Calculated properties

[hybrid DFT (HSE06)] Gd3AcV4O16 (space group C222, no. 21): theoretical band gap including spin-orbit coupling = 4.51 eV
[hybrid DFT (HSE06)] InAlSb (In content 75.6%) (space group F-43m, no. 216), chemically disordered alloy: theoretical band gap including spin-orbit coupling = 0.60 eV, theoretical bandgap bowing coefficient b = 0.17 eV, bowing parameter with spin-orbit coupling = 0.10 eV
[DFT (r2SCAN)] BaAu11Si (space group C2/m, no. 12): theoretical band gap including spin-orbit coupling = 0.00 eV
[hybrid DFT (HSE06)] B0.964Ga0.036As (space group F-43m, no. 216), chemically disordered alloy: theoretical band gap including spin-orbit coupling = 1.72 eV, theoretical bandgap bowing coefficient b = 1.29 eV, bowing parameter with spin-orbit coupling = 1.35 eV
[hybrid DFT (HSE06)] Ta2PdSe6 (space group C2/m, no. 12): theoretical band gap including spin-orbit coupling = 0.00 eV; vs observed: band gap 0 eV (a metal, no gap)
[hybrid DFT (HSE06)] Zn0.125Mg0.875GeO3 (space group R-3), random alloy: theoretical band gap including spin-orbit coupling = 5.62 eV
[DFT (r2SCAN)] MgZn2-type GdOs2: theoretical band gap including spin-orbit coupling = 0.00 eV
[r²SCAN+rVV10] Au2UI8 (space group P-1, no. 2): theoretical band gap including spin-orbit coupling = 0.07 eV
[hybrid DFT (HSE06)] ordered MoTe1.5Se0.5 (space group Pm, no. 6): theoretical band gap including spin-orbit coupling = 0.00 eV
[hybrid DFT (HSE06)] In0.754Al0.246P (space group F-43m), random alloy: theoretical band gap including spin-orbit coupling = 1.98 eV, theoretical bandgap bowing coefficient b = 0.55 eV
[hybrid DFT (HSE06)] Ba3Ge2Te6 (space group I4/mmm): theoretical band gap including spin-orbit coupling = 0.00 eV
[DFT (r2SCAN)] BaPt3In4 (space group R-3m, no. 166): theoretical band gap including spin-orbit coupling = 0.00 eV
[DFT (r2SCAN)] BaSrCa2Pt (space group P4/mmm, no. 123): theoretical band gap including spin-orbit coupling = 0.00 eV
[hybrid DFT (HSE06)] KTlAu2Te2 (space group P-3m1): theoretical band gap including spin-orbit coupling = 0.00 eV
[DFT (r2SCAN)] MnRhIr6 (space group P4/mmm, no. 123): theoretical band gap including spin-orbit coupling = 0.00 eV
[hybrid DFT (HSE06)] Cu0.875Ag0.125AlS2 (space group I-42d, no. 122), chemically disordered alloy: theoretical band gap including spin-orbit coupling = 3.09 eV, theoretical bandgap bowing coefficient b = 0.51 eV
[DFT (r2SCAN)] YPtSi3 (space group I4mm, no. 107): theoretical band gap including spin-orbit coupling = 0.00 eV
[hybrid DFT (HSE06)] La7YAl8O24 (space group Pm-3m): theoretical band gap including spin-orbit coupling = 4.80 eV, density = 6.46 g/cm^3, formation energy ΔE_cp relative to the most competing phases = 23 meV/atom
[hybrid DFT (HSE06)] W(S0.6365Te0.3635)2 (space group R3m, no. 160), chemically disordered alloy: theoretical band gap including spin-orbit coupling = 1.46 eV, theoretical smallest valence-to-conduction band separation at the same k-point = 1.93 eV, theoretical bandgap bowing coefficient b = -0.19 eV
[hybrid DFT (HSE06)] Cu2CdSnTe3Se (space group I-42m, no. 121), chemically disordered alloy: theoretical band gap including spin-orbit coupling = 0.49 eV, theoretical bandgap bowing coefficient b = 0.26 eV
[DFT (r2SCAN)] AgAuZn5 (space group P4/mmm, no. 123): theoretical band gap including spin-orbit coupling = 0.00 eV
[DFT (r2SCAN)] Pt3Sn4 (space group R-3m, no. 166): theoretical band gap including spin-orbit coupling = 0.00 eV
[dielectric-dependent hybrid r²SCAN] AgGaSe2 (space group I-42d): theoretical bandgap including spin-orbit coupling = 1.63 eV; vs observed: band gap 1.8 eV (chalcopyrite, 298 K, direct)
[DFT (r2SCAN)] CaZr2Ir3 (space group P4/mmm, no. 123): theoretical band gap including spin-orbit coupling = 0.00 eV